Within PBE0, C_Al-Hf_Al in alpha-Al2O3 (R-3c) (remark: C_Al–Hf_Al(-2) has rearranged away from the named sites; C_Al–Hf_Al(-3) has rearranged away from the named sites; the host may rearrange around C_Al–Hf_Al(-3)) is found to have a triple acceptor level (2-/3-) above Ev of 6.58 eV.
C20H28Ag2N4O10S2 (P-1) was studied in r²SCAN+rVV10, where its heat of formation equals -0.3 eV per atom.
Within r²SCAN+rVV10, NaCl-type PrAs is found to have a Re(ε) at 633 nm of 7.1 and an ε2 at 633 nm of 9.1.
Mn_Cr (13-fold site) in Cr5Rh (P4/mmm) (1/20 substitution) was studied in r²SCAN (remark: doubtful), where its density of states within about 0.4 eV of the Fermi energy equals 0.597 states/eV per atom, its DOS spin polarization near EF equals 73.43 %, its net spin magnetic moment per cell equals 13.83 μ_B and its maximum local spin moment equals 3.770 μ_B.
NiVO4 (Cm) was studied in HSE06, where its magnitude of the largest Ni magnetic moment within atomic spheres equals 1.04 μ_B.
Sr4PbO6 (R-3c) was studied in r²SCAN, where its Vzz(Pb) equals -2.48 ×10²¹ V/m², its EFG asymmetry parameter η at the Pb site equals 0.00, its Vzz(O) equals 6.87 ×10²¹ V/m², its EFG asymmetry parameter η at the O site equals 0.25, its absolute value of eQV_zz/h at the oxygen nucleus equals 4.25 MHz and its frequency of the uppermost O NQR line equals 1.26 MHz.
Within r²SCAN+U, NbV3(PO4)6 (P1) is found to have a spontaneous magnetization of 0.052 T.
Mg3Ga3Sn (P63/m) was studied in r²SCAN, where its theoretical SOC-corrected band gap equals 0.00 eV.
MoPt4Cu (C2/m) was studied in r²SCAN, where its ρλ along the worst axis equals 16.2 ×10⁻¹⁶ Ω m².
MgZnO2 (P3m1) was studied in r²SCAN+D3(BJ), where its theoretical minimum vertical band gap equals 2.307 eV. When MgZnO2 (alloy, P63mc) is measured, the band gap is 4.5 eV (film).
Within r²SCAN+rVV10, La3AlCrSe7 (P1) is found to have a heat capacity per unit mass at constant volume and 298 K of 0.271 J/(g K).
Within r²SCAN+rVV10, Cu2InSnSe4 (I-42m) is found to have a mean net atomic charge of Cu from Bader analysis of 0.42 e, a mean net atomic charge of In from Bader analysis of 1.08 e, a mean net atomic charge of Sn from Bader analysis of 1.00 e and a mean net atomic charge of Se from Bader analysis of -0.73 e.